Calculated properties

We ran r2SCAN on Y3AlC in Pm-3m and found that its average linear thermal expansion coefficient at 300 K is 7.259 10⁻⁶/K, its heat-capacity-weighted average of the mode Grüneisen parameters at 300 K is 1.143, its Cp (300 K) is 113.25 J/(mol K) and its entropy S at T = 298.15 K is 151.85 J/(mol K).
When Sc4Cu3Ru in Im-3m is calculated with PBEsol, the average linear thermal expansion coefficient at 300 K is 12.22 10⁻⁶/K, the heat-capacity-weighted average of the mode Grüneisen parameters at 300 K is 1.682, the Cp (300 K) is 196.64 J/(mol K) and the entropy S at T = 298.15 K is 279.76 J/(mol K).
We ran PBEsol on HfSiO4 in I41/amd and found that its average linear thermal expansion coefficient at 300 K is 2.752 10⁻⁶/K, its heat-capacity-weighted average of the mode Grüneisen parameters at 300 K is 0.737, its Cp (300 K) is 100.98 J/(mol K) and its entropy S at T = 298.15 K is 91.20 J/(mol K). In experiments on HfSiO4 (I41/amd), the linear thermal expansion coefficient is 2.77 10⁻⁶/K (polycrystal, 298 K, high-temperature XRD).
When RuAl in R-3m is calculated with PBEsol, the average linear thermal expansion coefficient at 300 K is 7.862 10⁻⁶/K, the heat-capacity-weighted average of the mode Grüneisen parameters at 300 K is 1.828, the Cp (300 K) is 45.88 J/(mol K) and the entropy S at T = 298.15 K is 51.36 J/(mol K).
We ran PBEsol on Sc4O in Pm-3m (remark: doubtful: the cell is unstable against strain in DFT) and found that its average linear thermal expansion coefficient at 300 K is 12.32 10⁻⁶/K, its heat-capacity-weighted average of the mode Grüneisen parameters at 300 K is 1.430, its Cp (300 K) is 121.25 J/(mol K) and its entropy S at T = 298.15 K is 146.45 J/(mol K).
When Nb3Ru in Pm-3n is calculated with PET-OMAD-S (machine-learned potential), the average linear thermal expansion coefficient at 300 K is 6.108 10⁻⁶/K, the heat-capacity-weighted average of the mode Grüneisen parameters at 300 K is 1.478, the Cp (300 K) is 96.08 J/(mol K) and the entropy S at T = 298.15 K is 137.16 J/(mol K).
When rock salt GaN is calculated with LDA, the average linear thermal expansion coefficient at 300 K is 12.10 10⁻⁶/K, the heat-capacity-weighted average of the mode Grüneisen parameters at 300 K is 2.521, the Cp (300 K) is 40.82 J/(mol K) and the entropy S at T = 298.15 K is 38.80 J/(mol K). When GaN (P63mc) is measured, the heat capacity is 35.4 J/(mol K) (single crystal, 298 K, DSC) and the standard entropy is 36.5 J/(mol K) (powder, 298 K, heat-capacity calorimetry). When GaN (hexagonal, P63mc) is measured, the linear thermal expansion coefficient is 5.59 10⁻⁶/K (used for in-plane mismatch).
We ran PET-OMAD-S (machine-learned potential) on YSc3P4 in Pm-3m and found that its average linear thermal expansion coefficient at 300 K is 7.368 10⁻⁶/K, its heat-capacity-weighted average of the mode Grüneisen parameters at 300 K is 1.117, its Cp (300 K) is 180.40 J/(mol K) and its entropy S at T = 298.15 K is 202.16 J/(mol K).
We ran PBEsol on MgTe in Fm-3m and found that its average linear thermal expansion coefficient at 300 K is 18.57 10⁻⁶/K, its heat-capacity-weighted average of the mode Grüneisen parameters at 300 K is 1.808, its Cp (300 K) is 49.42 J/(mol K) and its entropy S at T = 298.15 K is 79.30 J/(mol K). Experimentally, MgTe (phase not stated) has a standard entropy of 74.5 J/(mol K) (298 K).
When trigonal BaSi2 in P-3m1 is calculated with PBEsol, the average linear thermal expansion coefficient at 300 K is 10.29 10⁻⁶/K, the heat-capacity-weighted average of the mode Grüneisen parameters at 300 K is 1.102, the Cp (300 K) is 69.60 J/(mol K) and the entropy S at T = 298.15 K is 95.67 J/(mol K). When BaSi2 (Pnma) is measured, the linear thermal expansion coefficient is 8.2 10⁻⁶/K (293 to 923 K).
We ran r2SCAN on Y3ScP4 in Pm-3m and found that its average linear thermal expansion coefficient at 300 K is 9.581 10⁻⁶/K, its heat-capacity-weighted average of the mode Grüneisen parameters at 300 K is 1.538, its Cp (300 K) is 183.84 J/(mol K) and its entropy S at T = 298.15 K is 216.96 J/(mol K).
When zinc blende MgSe (at 0.5 GPa) is calculated with r2SCAN, the average linear thermal expansion coefficient at 300 K is 4.933 10⁻⁶/K, the heat-capacity-weighted average of the mode Grüneisen parameters at 300 K is 0.531, the Cp (300 K) is 45.82 J/(mol K) and the entropy S at T = 298.15 K is 63.82 J/(mol K). In the lab, MgSe (phase not stated) at ambient pressure shows a standard entropy of 62.8 J/(mol K) (298 K). In the lab, MgSe (rock salt, Fm-3m) at ambient pressure shows a heat capacity of 47.98 J/(mol K) (298 K).